Simulation summary

Task: estimate the r²SCAN+rVV10 result for monoclinic As₂Se₃ (010) on orthorhombic BiInO₃ (010).
Answer: work of separation W_sep 0.538 J m⁻², shortest film–substrate distance 1.76 Å and interface dipole barrier 0.372 eV

Q: What does r²SCAN+rVV10 give for a Co (0001) coating on ScPO₄ (100)?
A: The interlayer distance at the interface is 2.02 Å.

Task: estimate the r²SCAN result for the Ba-Sr-Pt compound Ba₂Sr₆Pt in Fm-3m.
Answer: bulk modulus K 12 GPa

Q: What does r²SCAN give for B₄BiGa₃O₁₂ in R32?
A: The average net Bader charge per Bi atom is 2.09 e, the average net Bader charge per Ga atom is 2.09 e, the average net Bader charge per B atom is 2.43 e and the average net Bader charge per O atom is -1.51 e.

Task: estimate the GGA-PBEsol result for Fe₂Si (diiron silicide) in P-3m1 (-0.5% (0001) biaxial strain).
Answer: strain along the (0001) plane normal 0.326 %

Q: What does a hybrid's calculation of manganese's light (HSE06 ΔSCF on r²SCAN+U's structure, scaled to measurement) give for F₂Mg₃N₂Zn in Imm2?
A: The luminescence energy of divalent manganese is 1.64 eV.

Q: What does GGA-PBEsol give for the Hf-Pt-Pd compound Hf₂PtPd in P4/mmm (remark: without LO-TO splitting)?
A: The top zone-centre optical mode is 151 cm-1.

Task: estimate the r²SCAN result for the Ba-Sr-Ca-Cu compound BaSr₂CaCu in P4/mmm.
Answer: atomic volume 45 Å³/atom

Q: What does r²SCAN give for the Cr-Pt-Zn compound CrPt₈Zn₂ in C2/m?
A: The atomic volume is 15 Å³/atom.

Q: What does HSE06+BSE give for Br₂H₄O₂Pb in C2/m?
A: The EB of the lowest-lying direct exciton is 0.961 eV, the optical gap (lowest bright exciton) is 3.759 eV and the index of refraction at 589 nm (excitons included) is 2.071.

Q: What does r²SCAN give for the (1 0 -2) facet of LaZnB₅O₁₀ (lanthanum zinc pentaborate) in P2₁/c (LaO-terminated, with BO beneath, from the bulk band edges)?
A: The E_vac − E_VBM is 6.0 eV.

Task: estimate the GGA-PBEsol result for CuFSe₂ in C222₁.
Answer: crystallographic density Dx 5.694 g/cm³, mean nearest-neighbour (NN) spacing 2.143 Å, lattice constant b 7.743 Å, cell length c 5.538 Å and average distance from the Se site to its first coordination shell 2.255 Å

Q: What does r²SCAN+rVV10 shifted to the HSE06 gap give for C₁₃H₁₃CuKN₂O₃S in P-1?
A: The photon energy at which the direct absorption coefficient reaches 1 μm⁻¹ is 3.82 eV, the calculated excess of the optical onset over the energy gap is 0.76 eV, the photon energy at which the direct absorption coefficient reaches 10 μm⁻¹ is 3.99 eV, the 589 nm absorption coefficient due to k-conserving transitions is 0.00 per μm and the η_max of an ideal 0.5 μm thick solar cell (direct transitions only) is 0.9 %.

Task: estimate the r²SCAN result for a Mg-for-Zn substitution (6-fold site) in Sc-Zn compound ScZn₂ in P6₃/mmc (1 in every 24 substituted).
Answer: unit cell dimension a 5.239 Å, cell length c 8.450 Å, mean distance between the dopant and its 6 nearest neighbours 2.669 Å and per-atom volume change ΔV/V0 1.315 %

Q: What does r²SCAN give for Ba2SrO3 in P-3m1 (at 300 K)?
A: The intragrain lattice thermal conductivity along a for a grain size of 100 nm is 2.5 W m-1 K-1, the grain-interior phonon thermal conductivity parallel to b at 100 nm grain size is 2.5 W m-1 K-1 and the single-grain lattice thermal conductivity κl (c axis, 100 nm grain) is 2.2 W m-1 K-1.

Q: What does r²SCAN give for strontium magnesium manganese selenide (SrMg₂MnSe₄) in Cmcm?
A: The T_MFA is 270 K, the θCW is -310 K, the bandwidth of spin-wave excitations is 30 meV, the spin-wave velocity along the fastest direction is 15 km/s and the slowest magnon speed is 1.5 km/s.

Task: estimate the r²SCAN+rVV10 result for P63/mmc V2GaC(0001) on R-3m CuGaO2(11-20) (remark: this method failed a lab check: work of separation).
Answer: work of separation W_sep 3.15 J m⁻²

Q: What does r²SCAN give for As₄Si₃ in P-43m (temp. 600 K)?
A: The lattice heat conductivity is 9.6 W m-1 K-1, the κL (isotopically pure) is 9.6 W m-1 K-1, the lattice thermal conductivity at a crystallite size of 100 nm is 6.2 W m-1 K-1, the thermal diffusivity of the lattice is 5.2 mm²/s, the volumetric heat capacity at constant volume is 1.86 MJ/(m³ K) and the anharmonic phonon linewidth as a percentage of phonon frequency (weighted by heat capacity) is 1.0.

Q: What does HSE give for boron impurity on the Si site at an abrupt Si(001)/SiO₂ interface (1.69·10¹⁴ at./cm²) (remark: energies inside the insulator are largely the cost of charging the slab; an idealized interface; this method failed its lab check)?
A: The substitutional impurity energy in the bulk of the silicon, referenced to the principal interfacial site is 0.25 eV and the E(Si site, 2nd atomic layer of Si) − E(main interface site) is 0.00 eV.

Q: What does HSE06+D3 give for an atomically thin sheet of Al₂Mg₂Se₃Te₂ in P-3m1 (2L)?
A: The cleavage energy is 0.2 J m⁻².

Task: estimate the r²SCAN+SOC result for calcium arsenide (Ca₄As₃) in Pbam.
Answer: spin-splitting energy ΔE (VB) 0.00 meV, valence-band spin-splitting strength αv 0.00 eV Å, spin splitting ΔCB 0.00 meV and CB spin-splitting coefficient α 0.00 eV Å

Task: estimate the r²SCAN+rVV10 result for cesium scandium telluride (Cs₂ScTe₃) in Cmcm.
Answer: orbital-resolved DOS at EF for Sc 3d (eV⁻¹ per Sc atom) 0.12, orbital-resolved DOS at EF for Te 5s (eV⁻¹ per Te atom) 0.004 and orbital-resolved DOS at EF for Te 5p (eV⁻¹ per Te atom) 0.13

Task: estimate the r²SCAN+rVV10 with HSE06 band edges result for S on Cd's site in Cd4SeS3 in Pmn21 (site 2a at 0 0.82 0.48, in the growth that favours it most).
Answer: defect formation energy at the valence band maximum (q = +2) 1.43 eV, defect formation energy at the valence band maximum (q = +1) 1.66 eV, defect formation energy at the valence band maximum (q = 0) 2.21 eV, defect formation energy at the valence band maximum (q = -1) 3.78 eV and defect formation energy at the valence band maximum (q = -2) 5.56 eV

Q: What does HSE06+BSE give for scandium indium aluminum nitride (ScInAlN₃) in P3m1 (under uniaxial strain of -1.5% in the [1-100] direction)?
A: The index of refraction at 589 nm (excitons included) is 2.837.

Task: estimate the r²SCAN+D3(BJ) result for C6H2F4O2 in P21/c (+1% biaxial strain in the (010) plane).
Answer: conduction-band effective mass 0.62 m₀

Q: What does r²SCAN give for the Y-Ta-Pt compound YTaPt₆ in P4/mmm?
A: The ε″ (interband, 0.5 eV) is 8.8, the ε″ (interband, 0.75 eV) is 14, the ε″ (interband, 1 eV) is 19, the ε″ (interband, 1.25 eV) is 30, the ε″ (interband, 1.5 eV) is 31 and the ε″ (interband, 2 eV) is 30.

Q: What does r²SCAN with HSE06 band edges give for an Y-for-Ba substitution in barium lanthanum silver sulfide (Ba₂LaAg₅S₆) in C2/m (under the most favorable growth conditions for the defect)?
A: The formation energy (EF = Eg/2) is 1.43 eV.

Task: estimate the r²SCAN result for Sc3AuC in Pm-3m.
Answer: plasma frequency ωp 3.06 eV, root mean square (RMS) electron velocity on the Fermi surface 3.42 ×10⁵ m/s, product of electrical resistivity ρ and carrier mean free path λ 19.5 ×10⁻¹⁶ Ω m² and transport spin polarization Pt -22 %

Q: What does r²SCAN give for Mg2Au2In in P4/mbm?
A: The DOS at the Fermi level is 0.27 per eV per atom.

Task: estimate the r²SCAN+rVV10 result for Ba6Sn7S20 in C2/c.
Answer: elastic shear modulus 17.9 GPa, elastic modulus 46.1 GPa, Poisson ratio 0.29, crystallographic density Dx 4.22 g/cm³, bulk modulus 35.4 GPa and elastic anisotropy (universal index) 0.12
Measurements on Ba6Sn7S20 (monoclinic) find a density of 4.236 g/cm³ (single crystal, X-ray diffraction).

Task: estimate the PET-OMAD-S (machine-learned potential) result for AsBi₃Ir₄S₄ in R3.
Answer: bulk modulus K 148 GPa

Q: What does r²SCAN give for barium rhodium niobium oxide (Ba₂RhNbO₆) in P6₃/mmc (temp. 300 K)?
A: The cubic-to-harmonic force ratio in percent at classical thermal displacements is 14, the four-phonon share of heat-carrying phonon scattering in per cent is 6 and the percentage contribution of tunneling to thermal conductivity is 11.